LC-ωPBE predicts that orthorhombic C2HCl5 in Pnma (at a pressure of 1.5 GPa) has a calculated minimum vertical band gap of 12.25 eV.
GGA-PBEsol predicts that trigonal Ga4NP3 in P3m1 (-1% uniaxial strain parallel to [1-100]) has a calculated bandgap of 0.00 eV.
r²SCAN predicts that monoclinic Cu3Zr6P8 in Pm has a net magnetic moment μ of 0.00 μB/atom.
HSE06 + SOC gives monoclinic GaCuSeS in Cc a ratio of electrical conductivity to relaxation time at 900 K without doping of 0.00010 ×10¹⁸ per Ω m s.
r2SCAN + SOC gives mobile electrons in triclinic PdSe6Br2 in P-1 (remark: The undoped crystal's own electrons and holes change the coefficient by 10 μV/K or more up to 10¹⁹ per cm³ at 900 K, and the second set's often at heavier doping and lower temperature too. Those values hang on the gap, and on giving electrons and holes the same relaxation time. r2SCAN usually makes a gap too narrow. HSE06 gives these bands a gap of 1.60 eV) a thermoelectric power at room temperature and a carrier density of 1e+18 cm⁻³ of -648 uV/K, a thermoelectric power at room temperature and a carrier density of 1e+19 cm⁻³ of -450 uV/K, a thermoelectric power at room temperature and a carrier density of 1e+20 cm⁻³ of -255 uV/K and a thermoelectric power at room temperature and a carrier density of 1e+21 cm⁻³ of -87 uV/K.
r2SCAN+rVV10 gives monoclinic K5RbTe3 in C2/c a convex hull distance ΔE_hull of 13 meV per atom, a cohesive energy of 2.64 eV/atom, a D_calc of 2.68 g/cm³ and a SOC-corrected formation energy of -1.194 eV/atom.
r²SCAN predicts that triclinic TiF4 in P-1 has a band gap Eg neglecting spin-orbit coupling (r2SCAN) of 5.70 eV.
r2SCAN+U predicts that cubic VInF3 in Pm-3m has a vib. free energy (50 K) of 35 meV per atom, a vib. free energy (100 K) of 29 meV per atom, a vib. free energy (200 K) of 7 meV per atom, a vib. free energy (298 K) of -25 meV per atom, a vib. free energy (600 K) of -164 meV per atom and a vib. free energy (1000 K) of -408 meV per atom.
r2SCAN+U predicts that cubic Mo2MgO4 in Fd-3m has a C11 of 217 GPa, a C12 of 128 GPa and a C44 of 41.9 GPa.
TM predicts that the P_Se defect (site 1 of 2) in rhombohedral Pd3Se4 in R-3m (1/16 substitution) has an average DOS within approximately ±0.4 eV of the Fermi level of 0.426 states/eV per atom.
GAM predicts that ZrTe in P-6m2 has an atomic volume of 23.8 Å3/atom. Experiment gives it a volume of 23.68 Å³/atom (diffraction).
r²SCAN gives trigonal RbGeIO6 in P312 (calculated at 300 K) a median phonon mean free path for heat conduction of 18 nm, a median phonon group velocity (heat-carrying modes) of 2.7 km s⁻¹ and a thermal-conductivity-weighted median phonon lifetime of 6.6 ps.
CHGNet 0.3.0 (machine-learned potential) gives monoclinic Cd2K2STeSe in Cm an atomic volume of 33.5 Å3/atom.
GGA-PBEsol predicts that orthorhombic Ga4InAs2Sb3 in Imm2 (biaxially strained by +2% in the (001) plane) has a lowest optical phonon frequency at Γ (imaginary shown as negative) of 41.96 cm-1.
r²SCAN gives orthorhombic Au5Cu2Ni in Pbam a D_calc of 16.00 g/cm³, a decomposition energy (negative if stable) of 38 meV per atom, a cohesive energy of 3.69 eV/atom and a DOS at EF of 0.36 per eV per atom.
r²SCAN gives orthorhombic Pt5Ca2Ge3 in Ibam a Ca-3d N(EF) per eV per Ca atom of 0.38, a Pt-5d N(EF) per eV per Pt atom of 0.37, a Ge-4s N(EF) per eV per Ge atom of 0.061 and a Ge-4p N(EF) per eV per Ge atom of 0.55.
r2SCAN+rVV10 gives triclinic OsSb2O7 in P-1 a D_calc of 7.54 g/cm³, a decomposition energy (negative if stable) of 91 meV per atom, a cohesive energy of 4.71 eV/atom and a DOS at EF of 0.09 per eV per atom.
r²SCAN predicts that monoclinic ScAgBaS3 in P2_1/m has an average electron effective mass of 0.59 m_0.
r²SCAN gives δ-TaN an rms Fermi velocity of 11.18 10⁵ m/s, a plasma frequency for light polarized along a of 10.89 eV, an unscreened plasma frequency along b of 10.89 eV and a c-axis plasma frequency of 10.89 eV.
rev-vdW-DF2 predicts that cubic AlPt3 in Fm-3m (remark: without LO-TO splitting) has a highest phonon wavenumber at q = 0 (without LO–TO splitting) of 203 cm-1.
r2SCAN with HSE06 band edges predicts that Si vacancy in Al2SiO5 in Pnnm (remark: further charges may be stable) has an emission FWHM at room temperature for hole capture in charge state -2 of 0.68 eV.
r²SCAN gives monoclinic CrAlLa3S7 in P2_1 (calculated at 300 K) a lattice thermal conductivity κL in the a direction of 0.86 W m⁻¹ K⁻¹, a b-axis lattice thermal conductivity of 1.1 W m⁻¹ K⁻¹ and a lattice thermal conductivity along [001] of 0.98 W m⁻¹ K⁻¹.
r²SCAN predicts that monoclinic ZrCu2Se2S in C2/m has a bulk elastic modulus of 50 GPa.
r2SCAN+rVV10 predicts that a film of hexagonal NbN (10-10) on tetragonal PbTiO3 (100) has a minimum atom–atom distance between film and substrate of 1.92 Å and an interfacial dipole energy of 1.84 eV.